Calculated properties

Na2CdRh2O6 in C2/m by DFT-HSE06 -> calculated Eg 0.79 eV
Cu3AgBr4 in P-43m by DFT-HSE06 -> calculated Eg 2.07 eV
GeSi6C in P-42m, keeping the SnSi6C lattice by MS2 -> calculated Eg 0.00 eV
WRh3 in Pmmn by HSEsol -> calculated Eg 0.00 eV
zirconium diselenide in P-6m2 by DFT-HSE06 -> calculated Eg 0.59 eV [measured: ZrSe2 (P-3m1): band gap = 1.18 eV]
NbS2I2 in P-1 by r²SCAN+rVV10 -> calculated Eg 1.54 eV
Ni3Si in I4/mmm by DFT-r2SCAN -> calculated Eg 0.00 eV [measured: Ni3Si (Pm-3m): band gap = 0 eV (metallic, no gap)]
TiZn5 in P2/m by r²SCAN+D3(BJ)-ATM -> calculated Eg 0.00 eV
Ba2MgAsP in Cmc21 by evGW0 -> calculated Eg 1.97 eV
Sr3CaRhO6 in R-3c by DFT-HSE06 -> calculated Eg 1.51 eV
MoZn3 in Pmm2 by rev-vdW-DF2 -> calculated Eg 0.00 eV
lithium hexahydridoplatinate(IV) in Fm-3m, (001) in-plane biaxial strain of +1.2% by DFT-PBEsol -> calculated Eg 2.50 eV